Calculated properties

With r²SCAN, we obtain for KVO2(SO4) [P2_12_12_1, orthorhombic] (at 300 K) a lattice thermal conductivity κL of 1.0 W m-1 K-1, a κ_lat without phonon-isotope scattering of 1.0 W m-1 K-1, a phonon thermal conductivity κph in grains of size 100 nm of 0.96 W m-1 K-1, a lattice heat diffusivity of 0.49 mm²/s and an isochoric volumetric heat capacity of 2.04 MJ/(m³ K).

Calculations on CuAlTeSe [I2_12_12_1, orthorhombic] (at 300 K) with r²SCAN yield a lattice thermal conductivity κL of 4.9 W m-1 K-1, a κ_lat without phonon-isotope scattering of 4.9 W m-1 K-1, a phonon thermal conductivity κph in grains of size 100 nm of 2.3 W m-1 K-1, a lattice heat diffusivity of 3.1 mm²/s, an isochoric volumetric heat capacity of 1.58 MJ/(m³ K) and a specific-heat-weighted anharmonic phonon linewidth in percent of frequency of 1.8.

Calculations on K4Hf5O12 [P-3m1, trigonal] (at 300 K) with r²SCAN yield a lattice thermal conductivity κL of 4.1 W m-1 K-1, a κ_lat without phonon-isotope scattering of 4.1 W m-1 K-1, a phonon thermal conductivity κph in grains of size 100 nm of 3.1 W m-1 K-1, a lattice heat diffusivity of 1.7 mm²/s, an isochoric volumetric heat capacity of 2.36 MJ/(m³ K) and a specific-heat-weighted anharmonic phonon linewidth in percent of frequency of 2.8.

With r²SCAN, we obtain for Sr3GdRhO6 [R-3c, rhombohedral] (at 600 K) a κL along a of 2.1 W m-1 K-1, a lattice thermal conductivity along the b axis of 2.1 W m-1 K-1 and a c-axis lattice thermal conductivity of 3.5 W m-1 K-1.

With r²SCAN, we obtain for Y2CuGe4O12 [P-1, triclinic] (at 300 K) a κL along a of 4.0 W m-1 K-1, a lattice thermal conductivity along the b axis of 3.9 W m-1 K-1 and a c-axis lattice thermal conductivity of 3.8 W m-1 K-1.

Calculations on CaAlSiH [P3m1, trigonal] (at 600 K) with r²SCAN yield a lattice thermal conductivity κL of 3.7 W m-1 K-1, a κ_lat without phonon-isotope scattering of 3.8 W m-1 K-1, a phonon thermal conductivity κph in grains of size 100 nm of 3.3 W m-1 K-1, a lattice heat diffusivity of 1.8 mm²/s and an isochoric volumetric heat capacity of 2.11 MJ/(m³ K).

With r²SCAN+U, we obtain for BaCoNb2O8 [P-1, triclinic] (at 600 K) a lattice thermal conductivity κL of 1.1 W m-1 K-1, a κ_lat without phonon-isotope scattering of 1.1 W m-1 K-1, a phonon thermal conductivity κph in grains of size 100 nm of 1.1 W m-1 K-1, a lattice heat diffusivity of 0.43 mm²/s, an isochoric volumetric heat capacity of 2.60 MJ/(m³ K) and a specific-heat-weighted anharmonic phonon linewidth in percent of frequency of 7.7.

Calculations on AgCuHgGeS4 [I-4, tetragonal] (at 300 K) with r²SCAN yield a κL along a of 0.89 W m-1 K-1, a lattice thermal conductivity along the b axis of 0.89 W m-1 K-1 and a c-axis lattice thermal conductivity of 0.68 W m-1 K-1.

Calculations on CuInGa4Te8 [P-42m] (at 600 K) with r²SCAN+rVV10 yield a lattice thermal conductivity κL of 2.1 W m-1 K-1, a κ_lat without phonon-isotope scattering of 2.1 W m-1 K-1, a phonon thermal conductivity κph in grains of size 100 nm of 1.5 W m-1 K-1, a lattice heat diffusivity of 1.5 mm²/s, an isochoric volumetric heat capacity of 1.34 MJ/(m³ K) and a specific-heat-weighted anharmonic phonon linewidth in percent of frequency of 3.1.

Calculations on CrBr3 [R-3, rhombohedral] (at 600 K) with r²SCAN+U+rVV10 yield a κL along a of 2.7 W m-1 K-1, a lattice thermal conductivity along the b axis of 2.7 W m-1 K-1 and a c-axis lattice thermal conductivity of 0.41 W m-1 K-1.

With r²SCAN, we obtain for Sr3P3N7 [P2/c, monoclinic] (at 300 K) a κL along a of 5.6 W m-1 K-1, a lattice thermal conductivity along the b axis of 2.9 W m-1 K-1 and a c-axis lattice thermal conductivity of 6.7 W m-1 K-1.

With r²SCAN, we obtain for Y2CF2 [P-3m1] (at 600 K) a κL along a of 4.2 W m-1 K-1, a lattice thermal conductivity along the b axis of 4.2 W m-1 K-1 and a c-axis lattice thermal conductivity of 2.6 W m-1 K-1.

With r²SCAN+rVV10, we obtain for Ca6Te5 [C2/m] (at 600 K) a κL along a of 2.3 W m-1 K-1, a lattice thermal conductivity along the b axis of 2.1 W m-1 K-1 and a c-axis lattice thermal conductivity of 2.4 W m-1 K-1.

Calculations on Co3Al2Si3O12 garnet (at 300 K) with r²SCAN+U yield a lattice thermal conductivity κL of 2.3 W m-1 K-1, a κ_lat without phonon-isotope scattering of 2.4 W m-1 K-1, a phonon thermal conductivity κph in grains of size 100 nm of 2.2 W m-1 K-1, a lattice heat diffusivity of 0.77 mm²/s, an isochoric volumetric heat capacity of 2.96 MJ/(m³ K) and a specific-heat-weighted anharmonic phonon linewidth in percent of frequency of 5.3.

Calculations on Mo2Te3Se [P3m1, trigonal] (at 600 K) with r²SCAN+rVV10 yield a lattice thermal conductivity κL of 9.4 W m-1 K-1, a κ_lat without phonon-isotope scattering of 9.7 W m-1 K-1, a phonon thermal conductivity κph in grains of size 100 nm of 5.9 W m-1 K-1, a lattice heat diffusivity of 5.6 mm²/s, an isochoric volumetric heat capacity of 1.68 MJ/(m³ K) and a specific-heat-weighted anharmonic phonon linewidth in percent of frequency of 0.86.

Calculations on K4PtAs2 [R-3m, rhombohedral] (at 300 K) with r²SCAN+rVV10 yield a κL along a of 0.98 W m-1 K-1, a lattice thermal conductivity along the b axis of 0.98 W m-1 K-1 and a c-axis lattice thermal conductivity of 0.82 W m-1 K-1.

With r²SCAN+U, we obtain for Ba3MnSb2O6 [P-3m1, trigonal] (at 300 K) (remark: metallic, and in good metals electrons carry most of the heat; the lattice part leaves out scattering by electrons, so may be too high) a lattice thermal conductivity κL of 2.3 W m-1 K-1, a κ_lat without phonon-isotope scattering of 2.3 W m-1 K-1, a phonon thermal conductivity κph in grains of size 100 nm of 1.8 W m-1 K-1, a lattice heat diffusivity of 1.1 mm²/s, an isochoric volumetric heat capacity of 2.09 MJ/(m³ K) and a specific-heat-weighted anharmonic phonon linewidth in percent of frequency of 3.9.

Calculations on Sm2O2Te [I4/mmm, tetragonal] (at 600 K) with r²SCAN yield a lattice thermal conductivity κL of 2.9 W m-1 K-1, a κ_lat without phonon-isotope scattering of 3.0 W m-1 K-1, a phonon thermal conductivity κph in grains of size 100 nm of 2.6 W m-1 K-1, a lattice heat diffusivity of 1.5 mm²/s, an isochoric volumetric heat capacity of 1.95 MJ/(m³ K) and a specific-heat-weighted anharmonic phonon linewidth in percent of frequency of 3.5.

Calculations on Al7BN8 [Cm, monoclinic] (at 600 K) with r²SCAN yield a lattice thermal conductivity κL of 20 W m-1 K-1, a κ_lat without phonon-isotope scattering of 20 W m-1 K-1, a phonon thermal conductivity κph in grains of size 100 nm of 13 W m-1 K-1, a lattice heat diffusivity of 5.6 mm²/s, an isochoric volumetric heat capacity of 3.62 MJ/(m³ K) and a specific-heat-weighted anharmonic phonon linewidth in percent of frequency of 1.4.

Calculations on HfSeS [P3m1, trigonal] (at 600 K) with r²SCAN+rVV10 yield a κL along a of 6.7 W m-1 K-1, a lattice thermal conductivity along the b axis of 6.7 W m-1 K-1 and a c-axis lattice thermal conductivity of 1.1 W m-1 K-1.

Calculations on NaMnCrF6 [P321, trigonal] (at 600 K) with r²SCAN+U yield a κL along a of 1.5 W m-1 K-1, a lattice thermal conductivity along the b axis of 1.5 W m-1 K-1 and a c-axis lattice thermal conductivity of 1.1 W m-1 K-1.

Calculations on Sc2S3 [P-3m1, trigonal] (at 300 K) with r²SCAN+rVV10 yield a κL along a of 9.7 W m-1 K-1, a lattice thermal conductivity along the b axis of 9.7 W m-1 K-1 and a c-axis lattice thermal conductivity of 1.8 W m-1 K-1.

With r²SCAN, we obtain for SrSi2O5 [Cmce, orthorhombic] (at 300 K) a lattice thermal conductivity κL of 6.1 W m-1 K-1, a κ_lat without phonon-isotope scattering of 6.1 W m-1 K-1, a phonon thermal conductivity κph in grains of size 100 nm of 4.4 W m-1 K-1, a lattice heat diffusivity of 2.3 mm²/s, an isochoric volumetric heat capacity of 2.62 MJ/(m³ K) and a specific-heat-weighted anharmonic phonon linewidth in percent of frequency of 1.6.

Calculations on SrS2 [I4/mcm, tetragonal] (at 600 K) with r²SCAN yield a lattice thermal conductivity κL of 2.3 W m-1 K-1, a κ_lat without phonon-isotope scattering of 2.3 W m-1 K-1, a phonon thermal conductivity κph in grains of size 100 nm of 1.8 W m-1 K-1, a lattice heat diffusivity of 1.3 mm²/s, an isochoric volumetric heat capacity of 1.68 MJ/(m³ K) and a specific-heat-weighted anharmonic phonon linewidth in percent of frequency of 4.8.

Calculations on InGa2MoO6 [C2/c, monoclinic] (at 300 K) with r²SCAN+U yield a κL along a of 17 W m-1 K-1, a lattice thermal conductivity along the b axis of 20 W m-1 K-1 and a c-axis lattice thermal conductivity of 25 W m-1 K-1.

Calculations on BaLaAgTe2S [Cmcm, orthorhombic] (at 600 K) with r²SCAN+rVV10 yield a κL along a of 1.1 W m-1 K-1, a lattice thermal conductivity along the b axis of 0.79 W m-1 K-1 and a c-axis lattice thermal conductivity of 1.0 W m-1 K-1.

Calculations on AuSbO3 [C2/m, monoclinic] (at 600 K) with r²SCAN yield a lattice thermal conductivity κL of 6.8 W m-1 K-1, a κ_lat without phonon-isotope scattering of 6.8 W m-1 K-1, a phonon thermal conductivity κph in grains of size 100 nm of 4.6 W m-1 K-1, a lattice heat diffusivity of 2.8 mm²/s, an isochoric volumetric heat capacity of 2.47 MJ/(m³ K) and a specific-heat-weighted anharmonic phonon linewidth in percent of frequency of 2.5.

With r²SCAN+rVV10, we obtain for Sr2ZnAs2 [Ibam] (at 600 K) a lattice thermal conductivity κL of 1.2 W m-1 K-1, a κ_lat without phonon-isotope scattering of 1.2 W m-1 K-1, a phonon thermal conductivity κph in grains of size 100 nm of 0.98 W m-1 K-1, a lattice heat diffusivity of 0.75 mm²/s, an isochoric volumetric heat capacity of 1.55 MJ/(m³ K) and a specific-heat-weighted anharmonic phonon linewidth in percent of frequency of 4.3.

Calculations on Ca3BiTe [Cmce] (at 300 K) with r²SCAN+rVV10 yield a lattice thermal conductivity κL of 1.2 W m-1 K-1, a κ_lat without phonon-isotope scattering of 1.2 W m-1 K-1, a phonon thermal conductivity κph in grains of size 100 nm of 0.86 W m-1 K-1, a lattice heat diffusivity of 0.95 mm²/s, an isochoric volumetric heat capacity of 1.23 MJ/(m³ K) and a specific-heat-weighted anharmonic phonon linewidth in percent of frequency of 2.6.

Calculations on Cr2O3 [R-3c, rhombohedral] (at 300 K) with r²SCAN+U yield a lattice thermal conductivity κL of 56 W m-1 K-1, a κ_lat without phonon-isotope scattering of 57 W m-1 K-1, a phonon thermal conductivity κph in grains of size 100 nm of 25 W m-1 K-1, a lattice heat diffusivity of 19 mm²/s, an isochoric volumetric heat capacity of 3.01 MJ/(m³ K) and a specific-heat-weighted anharmonic phonon linewidth in percent of frequency of 0.46. Experimentally, Cr2O3 (R-3c) has a thermal conductivity of 16 W/(m K) (300 K).

With r²SCAN, we obtain for SrCaIn4O8 [R3m, rhombohedral] (at 600 K) a κL along a of 3.0 W m-1 K-1, a lattice thermal conductivity along the b axis of 3.0 W m-1 K-1 and a c-axis lattice thermal conductivity of 2.8 W m-1 K-1.

With r²SCAN+rVV10, we obtain for RuOCl2 [Immm] (at 300 K) (remark: These force constants put the top of the spectrum at 860 cm⁻¹, where frozen waves give 912, so the fit is doubtful) a κL along a of 57 W m-1 K-1, a lattice thermal conductivity along the b axis of 77 W m-1 K-1 and a c-axis lattice thermal conductivity of 2.5 W m-1 K-1.